Ca4MgRh in C2/c was studied in r²SCAN (remark: elastically unstable), where its elastic constant (C44) equals 7.6 GPa, its elastic constant (C55) equals 12.8 GPa, its elastic constant (C66) equals -2.5 GPa, its elastic constant (C15) equals 3.6 GPa, its elastic constant (C25) equals 4.9 GPa and its elastic constant (C35) equals -6.9 GPa.

Within r²SCAN, Cr5NiRh6 in Immm is found to have a mean Bader basin volume (Cr) of 10.2 Å³, a mean Bader basin volume (Ni) of 11.1 Å³ and a mean Bader basin volume (Rh) of 16.2 Å³.

V3CrGe4 in R3 (double counting: fixed, bands: r2scan, kelvin: 600) was studied in r2SCAN+DMFT at 600 K with a fixed double counting, paramagnetic, where its paramagnet's gap by DMFT equals 0.0 eV, its mass enhancement by DMFT equals 1.45, its electronic heat capacity coefficient γ by DMFT, per formula unit equals 19.0 mJ/(mol K²), its paramagnet's largest lasting local moment along one axis by DMFT equals 0.68 μB and its largest instantaneous local moment along one axis by DMFT equals 2.19 μB.

Electrons in Cu2CdSnSe2S2 in C2 was studied in HSE06 + spin-orbit coupling, where its Seebeck coefficient at 900 K (doping 1e+18 per cm³) equals -369 μV/K, its Seebeck coefficient at 900 K (doping 1e+19 per cm³) equals -195 μV/K and its Seebeck coefficient at 900 K (doping 1e+20 per cm³) equals -80 μV/K.

Fe2P2O7 in P2_1/c was studied in r2SCAN0, where its theoretical gap between filled and empty levels equals 5.258 eV and its largest spin moment on one atom equals 3.587 μB.

Within r²SCAN, Cu4PtO5 in P2/m (at T = 600 K) is found to have a frequency below which heat is carried (50%) of 68 cm-1 and a frequency below which heat is carried (90%) of 171 cm-1.

Within r²SCAN, the (011) surface of CaLa2Th(BO3)4 in P-1 is found to have a surface ionization energy of 5.97 eV.

Within r2SCAN+rVV10, C4H9NaO7 in P-1 is found to have an elastic constant (C44) of 4.2 GPa, an elastic constant (C55) of 10.7 GPa, an elastic constant (C66) of 3.2 GPa, an elastic constant (C14) of 0.2 GPa, an elastic constant (C15) of 2.1 GPa and an elastic constant (C16) of 0.9 GPa.

Within r²SCAN, Hf8NiIr3 in C222 is found to have a nearest neighbours (Hf–Ni) of 2.73 Å and a nearest neighbours (Hf–Ir) of 2.75 Å.

KGaUCl6 in P-31c was studied in r2SCAN+U, where its electron density of states mass equals 24 m_e, its effective density of conduction states at 300 K equals 3e+21 per cm³, its distance to the next conduction band of its spin equals 0.00 eV, its distance to the conduction bottom of the other spin equals 0.89 eV, its hole mass equals 5.7 m_e and its hole density of states mass equals 4.3 m_e.

In the lab, CuO (C2/c) shows an electronic permittivity of 6.45 (polycrystal, ellipsometry). In the lab, CuO (tenorite, C2/c) shows a refractive index of 2.63 (at 589 nm, single value given for biaxial crystal) and a size of the birefringence of 0.54 (single crystal). CuO in P4_2/mmc was studied in PBEsol+U, where its electronic permittivity equals 8.52, its ionic permittivity equals 2.15, its refractive index equals 2.92, its birefringence equals 0.509, its reflectance below the gap equals 0.240 and its electronic polarisability equals 3.71 Å³ per formula unit.

A C-for-Sb substitution (C_Sb) in Al2BiSb in I-42d (at the allowed chemical potentials that minimize its formation energy) was studied in r2SCAN+rVV10 with HSE06 band edges, where its formation energy with Fermi level at valence band top (charge 0) equals 2.16 eV and its formation energy with Fermi level at valence band top (charge -1) equals 2.19 eV.